## C7H6N2O5 (Cc, Z = 4, diffraction)
Measured results
unit cell volume: 834.8 Å³, or 10.44 Å³ per atom

## La (β, fcc, Fm-3m, 4 atoms per cell, above 310 C)
Measured results
unit cell volume: 149.1 Å³, or 37.28 Å³ per atom

## K2C2O5N8H2 (Pnna, Z = 4, 153 K, diffraction)
Measured results
unit cell volume: 925.6 Å³, or 12.18 Å³ per atom

## Na2Cu2P2O7F2 (C2/c, 60 atoms per cell, 120 K, diffraction)
Measured results
unit cell volume: 696.6 Å³, or 11.61 Å³ per atom

## CeI4O12 (P42/n, 34 atoms per cell, diffraction)
Measured results
unit cell volume: 521.4 Å³, or 15.34 Å³ per atom

## LaN (NaCl type, Fm-3m, 8 atoms per cell)
Measured results
unit cell volume: 149 Å³, or 18.62 Å³ per atom

## Fe3Pt (Pm-3m, 4 atoms per cell, diffraction)
Measured results
unit cell volume: 51.9 Å³, or 12.97 Å³ per atom

## In2Se3 (R3m, hexagonal axes, Z = 3, diffraction)
Measured results
unit cell volume: 408.7 Å³, or 27.25 Å³ per atom

## Na3CoN6O12 (R-3, hexagonal axes, Z = 3, 293 K, diffraction)
Measured results
unit cell volume: 784.5 Å³, or 11.89 Å³ per atom

## C4H3NOS2 (P-1, Z = 2, 298 K, diffraction)
Measured results
unit cell volume: 281.9 Å³, or 12.81 Å³ per atom

## Ca (fcc, Fm-3m, 4 atoms per cell, 298 K)
Measured results
unit cell volume: 172.8 Å³, or 43.20 Å³ per atom

## HfC (Fm-3m, Z = 4)
Measured results
unit cell volume: 100.2 Å³, or 12.52 Å³ per atom

## TlErSe2 (α-NaFeO2 type, R-3m, hexagonal axes, Z = 3)
Measured results
unit cell volume: 349.4 Å³, or 29.11 Å³ per atom

## Tm2O3 (cubic, Ia-3, Z = 16)
Measured results
unit cell volume: 1144 Å³, or 14.31 Å³ per atom

## H5C5INCl (P21/m, Z = 2, 295 K, diffraction)
Measured results
unit cell volume: 380.3 Å³, or 14.63 Å³ per atom

## Ti2AlC (P63/mmc, Z = 2, X-ray diffraction refinement)
Measured results
unit cell volume: 111 Å³, or 13.88 Å³ per atom